[r2SCAN] tetragonal Sr5MgZn4 (P4/mmm): mean atomic volume = 30.7 Å³/atom
[r2SCAN+rVV10] orthorhombic Ba5In4Te4S7 (Imm2): mean atomic volume = 31.6 Å³/atom [expt.: volume = 31.43 Å³/atom (293 K, diffraction)]
[r2SCAN+rVV10] orthorhombic Co2TeSeBr2 (Pmm2): mean atomic volume = 22.1 Å³/atom
[MACE-MPA-0 (machine-learned potential)] Sc2Ga (I4/mmm): mean atomic volume = 21.3 Å³/atom
[PBEsol] tetragonal CaAgAl6 (P4/mmm): mean atomic volume = 19.7 Å³/atom
[vdW-DF] monoclinic SeBr3 (Cm): mean atomic volume = 35.7 Å³/atom
[r2SCAN] rhombohedral MnGa (R-3m): mean atomic volume = 14.6 Å³/atom
[r2SCAN] triclinic SrLa2Al2Ge4 (P-1), C2/m order: mean atomic volume = 23.8 Å³/atom
[r2SCAN+rVV10] tetragonal NiCoSnS4 (P4122), no spin: mean atomic volume = 17.0 Å³/atom
[vdW-DF2] cubic AgSnSb (F-43m), +1.5% uniaxial strain along [001]: mean atomic volume = 30.6 Å³/atom
[r2SCAN] hexagonal ZrAuSn (P-6m2): mean atomic volume = 20.7 Å³/atom
[r2SCAN] trigonal Rb3AgNp2O9 (P-3m1): mean atomic volume = 16.2 Å³/atom
[LDA] hexagonal HfZr (P-6m2), +1% biaxial strain in the (0001) plane: mean atomic volume = 21.6 Å³/atom
[PBEsol] hexagonal TiNiIn (P63/mmc): mean atomic volume = 15.3 Å³/atom
[Tersoff (force field)] wurtzite SiGe, +1.2% biaxial strain in the (0001) plane: mean atomic volume = 21.7 Å³/atom
[SevenNet-0 (machine-learned potential)] triclinic K2SrZn2Se3S (P-1): mean atomic volume = 28.5 Å³/atom
[OFR2] A15 V3Ir (Pm-3n): mean atomic volume = 13.3 Å³/atom [expt.: volume = 13.70 Å³/atom (diffraction)]
[r2SCAN] tetragonal AgZn2AlS4 (I-4): mean atomic volume = 20.4 Å³/atom
[r2SCAN] orthorhombic Li3NbO4 (lithium orthoniobate) (Pmn21): mean atomic volume = 11.2 Å³/atom [expt.: Li3NbO4 (C2/m): volume = 9.39 Å³/atom (20 K, diffraction)]
[optB86b-vdW] HfAuCu4 (F-43m), at 4 GPa: mean atomic volume = 13.4 Å³/atom
[r2SCAN] cubic Ag4Al (P213): mean atomic volume = 16.9 Å³/atom
[r2SCAN] hexagonal YNi3B2 (P6/mmm): mean atomic volume = 11.0 Å³/atom
[r2SCAN] monoclinic La3In4Ga2 (C2/m): mean atomic volume = 27.9 Å³/atom
[r2SCAN] hexagonal La6InSn2 (P-62m): mean atomic volume = 34.9 Å³/atom
[r2SCAN] rhombohedral LaTa2Ni9 (R-3m): mean atomic volume = 13.1 Å³/atom
[r2SCAN] orthorhombic PbHgSn2Se4 (Pmmm): mean atomic volume = 26.8 Å³/atom
[PBEsol] rhombohedral SrCaPt3Zn (R3m), -1.5% uniaxial strain along [1-100]: mean atomic volume = 18.5 Å³/atom
[r2SCAN] orthorhombic Mg2RhIrSn4 (Amm2): mean atomic volume = 20.4 Å³/atom
[PET-OMAD-S (machine-learned potential)] WPd3Cu2 (P4/mmm), +1% biaxial strain in the (001) plane: mean atomic volume = 13.7 Å³/atom
[r2SCAN] hexagonal Ti4PdB6 (P-6m2): mean atomic volume = 9.9 Å³/atom
[r2SCAN+D3(BJ)-ATM] triclinic C5H4N2O3S2 (P-1), at 0.5 GPa: mean atomic volume = 10.6 Å³/atom [expt.: C5H4N2O3S2 (P-1) at ambient pressure: volume = 11.38 Å³/atom (293 K, diffraction)]
[TM] monoclinic Sr2WTiO6 (C2/m): mean atomic volume = 12.4 Å³/atom